## Ru-Ag-Ni-Al compound Ru₃Ag₂NiAl₂ (P4/mmm, No. 123)
PBEsol+DMFT results
γ_el: 40.120 mJ/(mol K²)

## scandium palladium sulfide (Sc₃PdS) (Cmcm, No. 63)
r2SCAN results
energy above the convex hull: 41 meV atom⁻¹
atomisation energy per atom: 5.03 eV per atom
N(E_F): 0.63 per eV per atom
bare Sommerfeld coefficient: 7.45 mJ/(mol K²)
theoretical density: 4.55 g/cc

## NiCa₂TeO₆ (P2₁/c, No. 14)
r²SCAN+U results
heat capacity at constant volume (50 K): 22 J/(mol K)
heat capacity at constant volume (100 K): 76 J/(mol K)
heat capacity at constant volume (200 K): 153 J/(mol K)
heat capacity at constant volume (298 K): 192 J/(mol K)
heat capacity at constant volume (600 K): 232 J/(mol K)
heat capacity at constant volume (1000 K): 243 J/(mol K)

## Sr2Pd6SiB (R-3m)
r2SCAN results
energy above the convex hull: 26 meV atom⁻¹
atomisation energy per atom: 4.56 eV per atom
N(E_F): 0.37 per eV per atom
bare Sommerfeld coefficient: 8.6 mJ/(mol K²)
theoretical density: 7.82 g/cc

## Ba₃Ge₂Si (Pnma, No. 62)
r2SCAN results
energy above the convex hull: 73 meV atom⁻¹
atomisation energy per atom: 3.67 eV per atom
N(E_F): 0.41 per eV per atom
bare Sommerfeld coefficient: 5.76 mJ/(mol K²)
theoretical density: 4.82 g/cc

## 1:2 ordered perovskite Nb₂MgBa₃O₉
r2SCAN results
phonon contribution to the entropy (T = 50 K): 24 J/(mol K)
phonon contribution to the entropy (T = 100 K): 90 J/(mol K)
phonon contribution to the entropy (T = 200 K): 228 J/(mol K)
phonon contribution to the entropy (T = 298 K): 339 J/(mol K)
phonon contribution to the entropy (T = 600 K): 570 J/(mol K)
phonon contribution to the entropy (T = 1000 K): 754 J/(mol K)

## AlScCO (R3̄m, No. 166)
r2SCAN results
phonon contribution to the entropy (T = 50 K): 2.0 J/(mol K)
phonon contribution to the entropy (T = 100 K): 9.2 J/(mol K)
phonon contribution to the entropy (T = 200 K): 33.2 J/(mol K)
phonon contribution to the entropy (T = 298 K): 58.0 J/(mol K)
phonon contribution to the entropy (T = 600 K): 115.2 J/(mol K)
phonon contribution to the entropy (T = 1000 K): 163.2 J/(mol K)

## Fe₂SrNAs (Cmcm, No. 63), (100)-oriented surface, 3.9 Å film
PBEsol+DMFT results
γ_el: 37.355 mJ/(mol K²)

## Ta-Cr-Fe-Ru compound Ta₂CrFeRu₂ (C2/m, No. 12), +1.5% uniaxial strain along [100]
PBEsol+DMFT results
γ_el: 26.790 mJ/(mol K²)

## Sr-Au-Zn compound Sr₂Au₆Zn₃ (R3̄c, No. 167)
r2SCAN results
energy above the convex hull: 0.0 meV atom⁻¹
atomisation energy per atom: 3.19 eV per atom
N(E_F): 0.33 per eV per atom
bare Sommerfeld coefficient: 8.6 mJ/(mol K²)
theoretical density: 11.45 g/cc
formation enthalpy with spin-orbit coupling: -0.596 eV per atom

## tetragonal Mn₂Sb
r2SCAN results
energy above the convex hull: 0.0 meV atom⁻¹
atomisation energy per atom: 3.17 eV per atom
N(E_F): 0.53 per eV per atom
bare Sommerfeld coefficient: 3.75 mJ/(mol K²)
theoretical density: 6.80 g/cc
formation enthalpy with spin-orbit coupling: -0.168 eV per atom
measured: density = 7 g/cm³ (tetragonal, 298 K), formation enthalpy = -7.8 kcal/mol (298 K)

## La-Mn-Sn compound La₄MnSn₈ (Pmm2, No. 25)
r2SCAN results
energy above the convex hull: 28 meV atom⁻¹
atomisation energy per atom: 4.13 eV per atom
N(E_F): 0.40 per eV per atom
bare Sommerfeld coefficient: 12.1 mJ/(mol K²)
theoretical density: 6.90 g/cc
formation enthalpy with spin-orbit coupling: -0.673 eV per atom

## V-Pd-Pt compound VPd₆Pt₂ (Fmmm, No. 69)
r2SCAN results
energy above the convex hull: 2 meV atom⁻¹
atomisation energy per atom: 4.73 eV per atom
N(E_F): 0.98 per eV per atom
bare Sommerfeld coefficient: 20.70 mJ/(mol K²)
theoretical density: 13.55 g/cc
formation enthalpy with spin-orbit coupling: -0.215 eV per atom

## Au₂GeTe (R3̄m, No. 166)
r2SCAN results
energy above the convex hull: 136 meV atom⁻¹
atomisation energy per atom: 3.17 eV per atom
N(E_F): 0.45 per eV per atom
bare Sommerfeld coefficient: 4.28 mJ/(mol K²)
theoretical density: 11.48 g/cc
formation enthalpy with spin-orbit coupling: 0.079 eV per atom

## Au-Ag compound AuAg (Pmmn, No. 59)
PBEsol results
lowest ω_opt(Γ) (< 0 if imaginary): 53.81 cm⁻¹
average linear thermal expansion coefficient at 300 K: 15.45 ppm/°C
mode-averaged Grüneisen parameter at T = 300 K: 2.771
C_p(300 K): 51.08 J/(mol K)
S(298.15 K): 88.86 J/(mol K)
measured: Au0.5Ag0.5 (alloy, Fm-3m): linear thermal expansion coefficient = 16.4 10⁻⁶/K (273 to 373 K, weighing in water at several temperatures)

## barium platinum antimonide (Ba₃PtSb₂) (Pnma, No. 62), element: Sb
PBEsol, harmonic, at constant volume results
constant-volume heat capacity at 298 K (PBEsol, harmonic approximation): 147.6 J/(mol K)

## AgCu₃Br₄Cl₄ (C2/m, No. 12)
PBEsol+DMFT results
γ_el: 19.64 mJ/(mol K²)

## cerium cobalt zirconium sulfide (Ce₂CoZrS₅) (Cmc2₁, No. 36)
r2SCAN results
energy above the convex hull: 72 meV atom⁻¹
atomisation energy per atom: 5.59 eV per atom
N(E_F): 0.20 per eV per atom
bare Sommerfeld coefficient: 4.14 mJ/(mol K²)
theoretical density: 5.29 g/cc

## barium indium oxide (BaInO₃) (Pm3̄m, No. 221)
r²SCAN, quasi-harmonic to first order, at constant pressure, with the electrons' part, if any results
heat capacity at constant pressure at 300 K (r2SCAN): 116.0 J/(mol K)

## W-Cr compound W₅Cr (C2/m, No. 12)
PBEsol+DMFT results
γ_el: 7.920 mJ/(mol K²)

## Ti₂GeC MAX phase
PBEsol+DMFT at 600 K with a fixed double counting results
magnetic-ion share of the DMFT DOS at the gap edge where that share is smaller (0 if gapless or if a wide band sets the gap): 0.00 %
electronic heat capacity coefficient by DMFT: 5.28 mJ/(mol K²)
measured: Sommerfeld coefficient = 4.8 mJ/(mol K²) (MAX phase, low-temperature heat capacity)

## amorphous Mo₅₈N₃₃Ti₉
r2SCAN results
remark: a learned potential made the glass; some cells are partly ordered
N(E_F): 0.51 per eV per atom
noninteracting Sommerfeld coefficient: 1.4 ×10⁻⁴ k_B/K per atom

## strontium lanthanum oxide (SrLa₂O₄) (Pnma, No. 62)
r2SCAN results
phonon contribution to the entropy (T = 50 K): 18.2 J/(mol K)
phonon contribution to the entropy (T = 100 K): 60.2 J/(mol K)
phonon contribution to the entropy (T = 200 K): 137.9 J/(mol K)
phonon contribution to the entropy (T = 298 K): 196.0 J/(mol K)
phonon contribution to the entropy (T = 600 K): 310.1 J/(mol K)
phonon contribution to the entropy (T = 1000 K): 396.9 J/(mol K)

## NbPtSi (Pnma)
r2SCAN results
energy above the convex hull: 0.0 meV atom⁻¹
atomisation energy per atom: 6.46 eV per atom
N(E_F): 0.49 per eV per atom
bare Sommerfeld coefficient: 3.48 mJ/(mol K²)
theoretical density: 11.52 g/cc
formation enthalpy with spin-orbit coupling: -0.852 eV per atom

## ordered HfCuGe₀.₅Si₀.₅As (P4̄m2, No. 115)
r2SCAN results
energy above the convex hull: 31 meV atom⁻¹
atomisation energy per atom: 4.92 eV per atom
N(E_F): 0.14 per eV per atom
bare Sommerfeld coefficient: 1.32 mJ/(mol K²)
theoretical density: 9.47 g/cc
formation enthalpy with spin-orbit coupling: -0.567 eV per atom

## lanthanum nickel nitride (LaNiN) (P4₂/mmc, No. 131)
r2SCAN results
energy above the convex hull: 89 meV atom⁻¹
atomisation energy per atom: 5.41 eV per atom
N(E_F): 0.33 per eV per atom
bare Sommerfeld coefficient: 2.31 mJ/(mol K²)
theoretical density: 7.12 g/cc

## GaAl4As2Bi3 (I-4m2)
PET-OMAD-S (machine-learned potential) results
lowest ω_opt(Γ) (< 0 if imaginary): 36.91 cm⁻¹
average linear thermal expansion coefficient at 300 K: 4.176 ppm/°C
mode-averaged Grüneisen parameter at T = 300 K: 0.446
C_p(300 K): 231.6 J/(mol K)
S(298.15 K): 374.6 J/(mol K)

## Lu-Sc-Ti-Co compound LuScTi₄Co₆ (I4/mmm, No. 139)
PBEsol+DMFT results
γ_el: 53.33 mJ/(mol K²)

## SrAu2Zn (Pnma)
r2SCAN results
energy above the convex hull: 26 meV atom⁻¹
atomisation energy per atom: 3.15 eV per atom
N(E_F): 0.42 per eV per atom
bare Sommerfeld coefficient: 3.96 mJ/(mol K²)
theoretical density: 10.41 g/cc
formation enthalpy with spin-orbit coupling: -0.623 eV per atom

## Zr3ZnIn (P21/m)
r2SCAN results
energy above the convex hull: 70 meV atom⁻¹
atomisation energy per atom: 4.46 eV per atom
N(E_F): 0.57 per eV per atom
bare Sommerfeld coefficient: 6.70 mJ/(mol K²)
theoretical density: 7.19 g/cc

## Ti3Fe8Al (P3m1)
r2SCAN results
energy above the convex hull: 22 meV atom⁻¹
atomisation energy per atom: 4.78 eV per atom
N(E_F): 0.54 per eV per atom
bare Sommerfeld coefficient: 15.4 mJ/(mol K²)
theoretical density: 6.53 g/cc

## calcium magnesium chromium nitride (CaMg₂CrN₄) (Pmn2₁, No. 31)
r2SCAN results
heat capacity at constant volume (50 K): 14.4 J/(mol K)
heat capacity at constant volume (100 K): 48.0 J/(mol K)
heat capacity at constant volume (200 K): 107.2 J/(mol K)
heat capacity at constant volume (298 K): 141.6 J/(mol K)
heat capacity at constant volume (600 K): 180.8 J/(mol K)
heat capacity at constant volume (1000 K): 192.0 J/(mol K)